Computed values

perovskite ZnKF3 / GGA-PBEsol / minimum optical phonon frequency ω_min at the Γ point (imaginary modes negative): 120.2 cm^-1 / isotropically averaged linear thermal expansion coefficient (TEC) at 300 K: 14.63 ×10⁻⁶ K⁻¹ / overall Grueneisen parameter (T = 300 K): 1.262 / isobaric heat capacity at 300 K: 114.80 J/(mol K) / S(298.15 K): 151.15 J/(mol K) [experimental value: linear thermal expansion coefficient = 15 10⁻⁶/K (295 K, X-ray diffraction)]
In2RbSbO6 (space group P1, #1) / PBEsol, harmonic / PBEsol first phonon gap edge ratio (upper/lower, 1 if gapless): 1.15 / ZPE (PBEsol): 58.9 meV atom⁻¹ / harmonic lattice entropy at 298 K from PBEsol phonons: 235 J/(mol K) / PBEsol harmonic phonon heat capacity C_V at 298 K: 199 J/(mol K)
palladium sulfide PdS (space group P42/mmc, #131) / PET-OMAD-S (machine-learned potential) / minimum optical phonon frequency ω_min at the Γ point (imaginary modes negative): 120.4 cm^-1 / isotropically averaged linear thermal expansion coefficient (TEC) at 300 K: 8.755 ×10⁻⁶ K⁻¹ / linear thermal expansion coefficient perpendicular to the c axis at 300 K: 15.39 ×10⁻⁶ K⁻¹ / linear thermal expansion coefficient parallel to the c axis at 300 K: -4.513 ×10⁻⁶ K⁻¹ / overall Grueneisen parameter (T = 300 K): 1.202 / isobaric heat capacity at 300 K: 44.36 J/(mol K) [experimental value: PdS (P42/m): heat capacity = 43.64 J/(mol K) (298.15 K, adiabatic)]
lithium rhodium antimonide Li2RhSb (space group F-43m, #216) / PBEsol, quasi-harmonic to first order, at constant pressure, with the electrons' part, if any / PBEsol specific heat at constant pressure at 300 K: 91.6 J/(mol K)
TaAgCo2 (space group P4/mmm) / GGA-PBEsol / minimum optical phonon frequency ω_min at the Γ point (imaginary modes negative): 102.9 cm^-1 / isotropically averaged linear thermal expansion coefficient (TEC) at 300 K: 9.504 ×10⁻⁶ K⁻¹ / overall Grueneisen parameter (T = 300 K): 2.205 / isobaric heat capacity at 300 K: 96.24 J/(mol K) / S(298.15 K): 129.04 J/(mol K)
GaAl3 (space group Pm-3m) / PBEsol, quasi-harmonic to first order, at constant pressure / PBEsol specific heat at constant pressure at 300 K: 99.2 J/(mol K)
rock-salt TiB (space group Fm-3m) / GGA-PBEsol / isotropically averaged linear thermal expansion coefficient (TEC) at 300 K: 6.306 ×10⁻⁶ K⁻¹ / overall Grueneisen parameter (T = 300 K): 1.233 / isobaric heat capacity at 300 K: 38.82 J/(mol K) / S(298.15 K): 32.54 J/(mol K) [experimental value: TiB (Pnma): linear thermal expansion coefficient = 8.6 10⁻⁶/K, standard entropy = 24.24 J/(mol K) (298 K)]
zinc blende AlAs / GGA-PBEsol / isotropically averaged linear thermal expansion coefficient (TEC) at 300 K: 3.849 ×10⁻⁶ K⁻¹ / overall Grueneisen parameter (T = 300 K): 0.522 / isobaric heat capacity at 300 K: 44.22 J/(mol K) / S(298.15 K): 55.42 J/(mol K) [experimental value: linear thermal expansion coefficient = 5.2 10⁻⁶/K (sphalerite, 300 to 1100 K, mean, from lattice parameter data), Grüneisen parameter = 0.66 (high-temperature value, thermal expansion), heat capacity = 45.8 J/(mol K) (zincblende, single crystal), standard entropy = 60.2 J/(mol K) (cubic, 298 K)]
Pt2AlTaO8 (space group Cmm2) / a learned potential, quasi-harmonic to first order, at constant pressure, on a structure that the potential relaxed and DFT didn't / heat capacity at constant pressure at 300 K by a learned potential: 208 J/(mol K)
AlB2-type NbB2 (space group P6/mmm, #191) / GGA-PBEsol / isotropically averaged linear thermal expansion coefficient (TEC) at 300 K: 5.589 ×10⁻⁶ K⁻¹ / overall Grueneisen parameter (T = 300 K): 1.699 / isobaric heat capacity at 300 K: 49.44 J/(mol K) / S(298.15 K): 39.09 J/(mol K) [experimental value: linear thermal expansion coefficient = 8 10⁻⁶/K, heat capacity = 48 J/(mol K) (hexagonal), standard entropy = 39 J/(mol K) (298 K)]
Pd6SiSb2 (space group P-62m, #189) / a learned potential, harmonic, at constant volume, on a structure that the potential relaxed and DFT didn't / lattice specific heat C_v at 298 K (harmonic phonons, ML potential): 213.3 J/(mol K)
CeLa2O4S (space group R-3m, #166) / PBEsol, quasi-harmonic to first order, at constant pressure / PBEsol specific heat at constant pressure at 300 K: 176.0 J/(mol K)